Measured properties

According to lab measurements, ZrAg (B11, P4/nmm, 4 atoms per cell) has a unit cell volume of 79.55 Å³.
In the laboratory, TaS2 (2H, P63/mmc, Z = 2, powder, X-ray diffraction) shows a unit cell volume of 114.8 Å³.
According to lab measurements, KC2O2N5H2 (P21/c, Z = 4, 293 K, diffraction) has a unit cell volume of 605.8 Å³.
In the laboratory, GdCo2Ni3 (alloy, P6/mmm, 6 atoms per cell, powder X-ray diffraction) shows a unit cell volume of 83.77 Å³.
In the laboratory, TaAs (tetragonal I4_1md, I41md, Z = 4, 300 K, synchrotron powder XRD) shows a unit cell volume of 137.6 Å³.
In the laboratory, YVO4 (I41/a, 24 atoms per cell, powder, X-ray diffraction) shows a unit cell volume of 285.5 Å³.
In the laboratory, KIO2F2 (Pca21, 24 atoms per cell, diffraction) shows a unit cell volume of 420.7 Å³.
In the laboratory, C10H7N5O2 (Cc, 96 atoms per cell, 293 K, diffraction) shows a unit cell volume of 1038 Å³.
In the laboratory, CrN (cubic rock salt, Fm-3m, 8 atoms per cell, 300 K) shows a unit cell volume of 71.47 Å³.
In the laboratory, C3H12BN (R3m, hexagonal axes, Z = 3, 150 K, diffraction) shows a unit cell volume of 420.6 Å³.
According to lab measurements, KTi3Si2P6O25 (P-31c, Z = 2, diffraction) has a unit cell volume of 1008 Å³.
In the laboratory, SeO2 (selenolite, P42/mbc, 24 atoms per cell) shows a unit cell volume of 354.5 Å³.